Simulation summary

[r2SCAN+rVV10] ScAlCO (space group R-3m): formation energy = -1.79 eV per atom
[r²SCAN] tetragonal CaN3Nd3O (space group No. 123): density = 6.68 g/cm³, energy above competing phases = 35 meV/atom
[r²SCAN] rhombohedral strontium titanium fluoride (SrTiF6) (space group No. 166): volume = 12.9 Å³ per atom
[GGA-PBEsol] rhombohedral gallium aluminum oxide (GaAl3O6) (space group No. 146): static dielectric constant = 11.3
[MACE-MPA-0 (machine-learned potential)] Ba2AlTaO6 (space group Fm-3m): lowest optical phonon at the zone centre (negative if imaginary) = 132.9 cm⁻¹
[r²SCAN] cubic potassium silver titanium selenide (KAg3TiSe4) (space group No. 215): peak power factor with electrons at 600 K for 10 fs along the best axis = 19.1 μW/(cm K²), peak power factor with holes at 600 K for 10 fs along the best axis = 36.8 μW/(cm K²), conductivity mass with 10²¹ electrons per cm³ at 600 K = 3.43 mₑ, conductivity mass with 10²¹ holes per cm³ at 600 K = 1.03 mₑ, complexity factor with 10²¹ electrons per cm³ at 600 K = 0.8
[GGA-PBEsol] rhombohedral mercury tantalum vanadium sulfide (Hg2TaVS4) (space group No. 160): density = 8.03 g/cm³, states at Fermi level = 0.55 per eV per atom
[r²SCAN] tetragonal GdPtZn2 intermetallic (space group No. 139): density = 11.60 g/cm³, energy above competing phases = 174 meV/atom, cohesive energy = 3.76 eV/atom, states at Fermi level = 0.41 per eV per atom
[GGA-PBE] tetragonal BIrLaN (space group No. 129): volume = 14.3 Å³ per atom
[r2SCAN+rVV10] monoclinic bismuth nickel oxide (BiNiO3) (space group No. 14): density = 9.44 g/cm³, energy above competing phases = 16 meV/atom, cohesive energy = 4.42 eV/atom, states at Fermi level = 0.03 per eV per atom
[GGA-PBEsol] wurtzite AlN (space group No. 186): hole mass (harmonic mean over directions) = 0.651 m_e
[HSE06@PBE] monoclinic GeO4Si (space group No. 9): computed band gap = 6.23 eV
[r²SCAN] cubic TiWMoAl intermetallic (space group No. 216) (remark: doubtful): phonon-limited resistivity at 300 K = 96.6 μΩ cm
[r2SCAN+rVV10] orthorhombic potassium vanadium molybdenum fluoride (KVMoF6) (space group No. 47): volume = 15.2 Å³ per atom
[r²SCAN] CoSn-type PbRh: volume = 21.0 Å³ per atom; vs lab value: volume = 20.61 Å³/atom (diffraction)
[GGA-PBEsol] antiperovskite Cr3GaN: volume = 10.8 Å³ per atom
[GGA-PBEsol] rhombohedral Al4C3, +1.5% axial strain in the [0001] direction: energy relative to the unstrained cell = 2.759 meV/atom, uniaxial stress, positive in tension = 5.193 GPa
[GGA-PBE] TiWGa6 (space group C2/m): lattice constant a = 9.453 Å, lattice constant b = 3.779 Å, lattice constant c = 7.610 Å, density = 8.671 g/cm³, mean distance to the nearest neighbour = 2.676 Å, β of the conventional cell = 113.7 °
[r²SCAN] rhombohedral As3Co2P3 (space group No. 148): formation energy = -0.36 eV per atom
[GGA-PBE] eta-phase (Nb3Ni2Si), compare: mixture: volume in PBE = 14.67 Å³ per atom, formation energy in PBE = -0.409 eV per atom
[r²SCAN] Y2Cr4Al3C3 (space group C2/m): shear modulus = 104.1 GPa, Young's modulus = 245 GPa
[RPBE] monoclinic Ge2Si5 (space group No. 8), neutral germanium vacancy defect (site 3 of 4), 42-atom host supercell: computed gap between filled and empty levels = 0.000 eV
[r²SCAN] tetragonal LaPt2Al intermetallic (space group No. 141): magnetic moment = 0.00 μB per atom
[GGA-PBEsol] rock-salt SeSr (space group No. 225), biaxially strained by +3% in the (001) plane: density = 4.403 g/cm³, mean distance to the nearest neighbour = 3.077 Å, shortest distance from Sr to its first shell of neighbours = 3.077 Å, longest distance from Sr to its first shell of neighbours = 3.195 Å, strain normal to the (001) plane = -0.802 %; vs lab value: unstrained SeSr (Fm-3m): density = 4.54 g/cm³